La2Au3InGe4 in P-4m2 by r2SCAN => E_above_hull 71 meV per atom, energy of cohesion 4.19 eV/atom, DOS at the Fermi level 0.30 per eV per atom, γ_band 7.0 mJ/(mol K²), crystal density 9.70 g/cc, energy of formation including the spin-orbit interaction -0.600 eV/atom
Ti4ZnSnN2 in P-6m2 by r2SCAN => E_above_hull 39 meV per atom, energy of cohesion 5.27 eV/atom, DOS at the Fermi level 0.54 per eV per atom, γ_band 10.16 mJ/(mol K²), crystal density 6.14 g/cc, energy of formation including the spin-orbit interaction -1.143 eV/atom
V-Rh-Ir compound VRh6Ir in P4/mmm by r2SCAN => E_above_hull 58 meV per atom, energy of cohesion 5.73 eV/atom, DOS at the Fermi level 1.02 per eV per atom, γ_band 19.12 mJ/(mol K²), crystal density 13.08 g/cc, energy of formation including the spin-orbit interaction -0.187 eV/atom
Mn6BP in C2 by r2SCAN => E_above_hull 69 meV per atom, energy of cohesion 3.87 eV/atom, DOS at the Fermi level 0.54 per eV per atom, γ_band 10.24 mJ/(mol K²), crystal density 6.65 g/cc
Ti-Mo-Al compound Ti5MoAl2 in I4/mmm by r2SCAN => E_above_hull 44 meV per atom, energy of cohesion 4.81 eV/atom, DOS at the Fermi level 0.47 per eV per atom, γ_band 8.96 mJ/(mol K²), crystal density 4.92 g/cc
Mg-Pt-Au compound Mg6PtAu in R-3m by r2SCAN => E_above_hull 87 meV per atom, energy of cohesion 2.86 eV/atom, DOS at the Fermi level 0.27 per eV per atom, γ_band 5.20 mJ/(mol K²), crystal density 6.22 g/cc, energy of formation including the spin-orbit interaction -0.440 eV/atom
potassium lithium silver fluoride KLi4Ag3F12 in Im-3 by r2SCAN => E_above_hull 0.0 meV per atom, energy of cohesion 3.56 eV/atom, DOS at the Fermi level 0.76 per eV per atom, γ_band 36.0 mJ/(mol K²), crystal density 4.59 g/cc
In6SnBi4 in P-6m2 by r2SCAN+rVV10 => E_above_hull 139 meV per atom, energy of cohesion 2.57 eV/atom, DOS at the Fermi level 0.44 per eV per atom, γ_band 11.3 mJ/(mol K²), crystal density 8.46 g/cc, energy of formation including the spin-orbit interaction 0.100 eV/atom
Sc-Pd-Cu compound ScPd4Cu in Cmmm by r2SCAN => E_above_hull 59 meV per atom, energy of cohesion 4.61 eV/atom, DOS at the Fermi level 0.31 per eV per atom, γ_band 4.38 mJ/(mol K²), crystal density 9.88 g/cc
Yb2GaAsO6 in C2/m by r2SCAN => E_above_hull 248 meV per atom, energy of cohesion 5.05 eV/atom, DOS at the Fermi level 1.06 per eV per atom, γ_band 24.9 mJ/(mol K²), crystal density 8.74 g/cc, energy of formation including the spin-orbit interaction -2.376 eV/atom
NiTeSe in P3m1 by r2SCAN+rVV10 => E_above_hull 7 meV per atom, energy of cohesion 3.66 eV/atom, DOS at the Fermi level 0.41 per eV per atom, γ_band 2.91 mJ/(mol K²), crystal density 7.29 g/cc, energy of formation including the spin-orbit interaction -0.288 eV/atom; vs measured: NiTeSe (kitkaite, P-3m1): density = 7.22 g/cm³ (natural mineral)
Sc-Rh-In compound Sc3Rh2In4 in P-6 by r2SCAN => E_above_hull 0.0 meV per atom, energy of cohesion 4.34 eV/atom, DOS at the Fermi level 0.45 per eV per atom, γ_band 9.54 mJ/(mol K²), crystal density 7.38 g/cc
barium erbium manganese oxide BaErMn2O5 in P4/nmm by r2SCAN+U => E_above_hull 0.0 meV per atom, DOS at the Fermi level 0.07 per eV per atom, γ_band 1.44 mJ/(mol K²), crystal density 7.05 g/cc, M_tot (excl. 4f) 0.00 μB per formula unit
titanium chromium antimonide Ti6CrSb2 in P-62m by r2SCAN => E_above_hull 80 meV per atom, energy of cohesion 4.39 eV/atom, DOS at the Fermi level 0.72 per eV per atom, γ_band 15.30 mJ/(mol K²), crystal density 6.03 g/cc, energy of formation including the spin-orbit interaction -0.314 eV/atom
Gd2CBr in P6_3/mmc by r2SCAN => E_above_hull 0.0 meV per atom, energy of cohesion 5.37 eV/atom, DOS at the Fermi level 0.25 per eV per atom, γ_band 2.36 mJ/(mol K²), crystal density 7.82 g/cc
Pd6PtIn in C2/m by r2SCAN => E_above_hull 8 meV per atom, energy of cohesion 4.35 eV/atom, DOS at the Fermi level 0.98 per eV per atom, γ_band 18.40 mJ/(mol K²), crystal density 12.74 g/cc, energy of formation including the spin-orbit interaction -0.264 eV/atom
Mg-Ag-Al compound Mg2AgAl3 in R-3m by r2SCAN => E_above_hull 40 meV per atom, energy of cohesion 2.89 eV/atom, DOS at the Fermi level 0.38 per eV per atom, γ_band 5.34 mJ/(mol K²), crystal density 3.61 g/cc
yttrium platinum germanide Y3Pt4Ge13 in Cc by r2SCAN => E_above_hull 93 meV per atom, energy of cohesion 4.80 eV/atom, DOS at the Fermi level 0.24 per eV per atom, γ_band 11.4 mJ/(mol K²), crystal density 8.92 g/cc, energy of formation including the spin-orbit interaction -0.513 eV/atom
OsO2 in Pa-3 by r2SCAN => E_above_hull 76 meV per atom, energy of cohesion 5.57 eV/atom, DOS at the Fermi level 0.43 per eV per atom, γ_band 3.03 mJ/(mol K²), crystal density 12.71 g/cc, energy of formation including the spin-orbit interaction -0.995 eV/atom; vs measured: OsO2 (P42/mnm): cohesive energy = 5.47 eV per atom (heats of formation), Sommerfeld coefficient = 6.09 mJ/(mol K²) (roughly, from the heat capacity), formation enthalpy = -70.4 kcal/mol (298 K); OsO2 (rutile, P42/mnm): density = 11.4 g/cm³
LaYAg2Bi4 in P4mm by r2SCAN+rVV10 => E_above_hull 23 meV per atom, energy of cohesion 3.75 eV/atom, DOS at the Fermi level 0.40 per eV per atom, γ_band 7.52 mJ/(mol K²), crystal density 9.84 g/cc, energy of formation including the spin-orbit interaction -0.598 eV/atom
cerium iridium aluminum hydride CeIrAlH2 in P6_3/mmc by r2SCAN => E_above_hull 76 meV per atom, energy of cohesion 4.62 eV/atom, DOS at the Fermi level 0.42 per eV per atom, γ_band 4.95 mJ/(mol K²), crystal density 8.60 g/cc, energy of formation including the spin-orbit interaction -0.743 eV/atom
CaRhPdAs2 in I-4m2 by r2SCAN => E_above_hull 89 meV per atom, energy of cohesion 4.25 eV/atom, DOS at the Fermi level 0.75 per eV per atom, γ_band 8.85 mJ/(mol K²), crystal density 7.17 g/cc
Ti3TaIn2 in P4/mmm by r2SCAN => E_above_hull 14 meV per atom, energy of cohesion 4.66 eV/atom, DOS at the Fermi level 0.41 per eV per atom, γ_band 5.82 mJ/(mol K²), crystal density 8.25 g/cc, energy of formation including the spin-orbit interaction -0.197 eV/atom
strontium yttrium telluride Sr2YTe3 in C2/m by r2SCAN+rVV10 => E_above_hull 42 meV per atom, energy of cohesion 4.47 eV/atom, DOS at the Fermi level 0.38 per eV per atom, γ_band 5.40 mJ/(mol K²), crystal density 5.33 g/cc, energy of formation including the spin-orbit interaction -1.836 eV/atom